DFT results

crystal & space group & system & method & remark & result & experiment \\
\hline
CdZn2O3 & #36 & - & DFT-LDA & - & calculated VBM–CBM gap 0.24 eV & - \\
antifluorite potassium hexachloroplatinate & #225 & hole trapped by its own lattice distortion & r2SCAN+rVV10 & - & polaron self-trapping energy 0.23 eV; trap level above the valence band edge 0.59 eV; lattice deformation energy 0.36 eV & - \\
Hg2GeSiP4(001) & #82 & outermost layer a half-occupied layer of P, subsurface HgGe, from the bulk band edges & HSE06 hybrid DFT & - & VBM depth below vacuum 5.54 eV & - \\
NiCu2Au & #47 & - & r2SCAN meta-GGA & - & smallest copper–copper separation d_min 2.45 angstrom; Ni–Cu nearest-neighbor distance 2.49 angstrom; Cu–Au nearest-neighbor distance 2.66 angstrom & - \\
Sn3TeSe8 & #166 & Sn_i, growth conditions most conducive to defect formation & r2SCAN+rVV10 with HSE06 band edges & further charges may be stable & E_f(q = +2, E_F = E_VBM) 0.59 eV; E_f(q = +1, E_F = E_VBM) 0.84 eV; E_f(q = 0, E_F = E_VBM) 1.14 eV & - \\
Li2MoCl6 & #148 & - & HSE06 hybrid DFT & - & calculated electronic band gap of a single layer 1.46 eV & - \\
hexagonal Zr(10-11) on tetragonal Mo3B2(100) & - & - & r2SCAN+rVV10 & - & work of separation W_sep 5.22 J/m2; minimum distance across the interface d_min 2.51 angstrom; contact potential difference Φ(Zr) − Φ(Mo3B2) -0.56 eV & - \\
Ca4RhCu & #15 & - & r2SCAN meta-GGA & - & worst-axis ρ_0λ 30.6 ×10⁻¹⁶ Ω m² & - \\
TaNb3Ga2C2 & #156 & - & r2SCAN meta-GGA & - & perceptual lightness L* 74; a* value 0.00; CIE 1976 b* coordinate -1; CIELAB chroma C* 1 & - \\
Li6BP(PO4)2 & Imm2 & start: r²SCAN & G0W0 from r2SCAN & - & smallest direct quasiparticle gap from G0W0 on top of r2SCAN 1.66 eV; energy of the minimum direct gap above E_g in r²SCAN-based G₀W₀ 0.00 eV & - \\
Si0.9Al0.1O0.43N1.01/GaN stack & - & - & r2SCAN with hybrid band edges & a learned potential made the glass & valence band offset (hole barrier) -0.075 eV & - \\
Tl3Pr2DyTe6 & #12 & - & r2SCAN+rVV10 & - & ΔE_f -1.25 eV per atom & - \\
KNi2S2 & #139 & - & r2SCAN meta-GGA & - & bandwidth of hyperbolic dispersion 0.14 eV; mean imaginary part of the interband dielectric function from 800 to 2500 nm 5.4 & - \\
germanium dioxide & #12 & under uniaxial strain of -0.5% in the [001] direction & rigid-ion Morse (force field) & - & cell volume per atom 23.9 Å^3/atom & unstrained GeO2 (P42/mnm): volume = 9.23 Å³/atom (diffraction) \\
Sr3LaIn2 & #26 & - & r2SCAN meta-GGA & - & total magnetic moment per atom 0.04 μB/atom & - \\
Ba3Ho4O9 & #155 & - & r2SCAN meta-GGA & - & P_s 0.0 μC cm⁻² & - \\
Cu2Ti5S10 & #2 & - & r2SCAN meta-GGA & - & rigidity modulus 37.8 GPa; elastic modulus 96.8 GPa; transverse contraction ratio 0.28; density 3.86 g/cm³; hydrostatic bulk modulus 71.7 GPa; universal anisotropic index 2.0 & - \\
Ta2Ru3IrAl2(110) & #99 & 4.3-Å-thick slab & HISS & - & calculated VBM–CBM gap 0.00 eV & - \\
ScIn5GaAl5TeS17 & #1 & - & HSE06 hybrid DFT & - & cell volume per atom 24.6 Å^3/atom & - \\
RbUBr4 & C2/c & - & r2SCAN+U shifted to the HSE06 gap & - & ε_inf 10.3; refractive index at 589 nm 1.68; long-wavelength refractive-index anisotropy 3.059; birefringence at 589 nm 0.883; threshold energy for direct absorption of 1 per micrometer 0.60 eV; calculated absorption onset relative to the band gap 0.00 eV & - \\
SnBrI3 & P21 & - & rVV10 & - & lowest zone-center optical phonon frequency (negative if imaginary) 18.97 cm-1 & - \\
BPSe4 & I222 & - & HSE06 hybrid DFT & - & calculated minimum direct band gap 1.89 eV & - \\
CsRbPtTe2 & #44 & - & r2SCAN+rVV10 & - & Te 5s orbital occupancy per atom 1.8; occupied Te 5s band center relative to the valence band maximum -10.90 eV; Te 5p orbital occupancy per atom 4.7; occupied Te 5p band center relative to the valence band maximum -2.27 eV & - \\
TiMnAs & Pnma & double counting: fixed, bands: pbesol, kelvin: 600 & PBEsol+DMFT at 600 K with a fixed double counting, paramagnetic & - & E_g (DMFT, paramagnetic) 0.0 eV; largest long-lived local moment along one axis in paramagnetic DMFT 2.10 μB; highest DMFT-calculated instantaneous local moment along the quantization axis 2.73 μB & - \\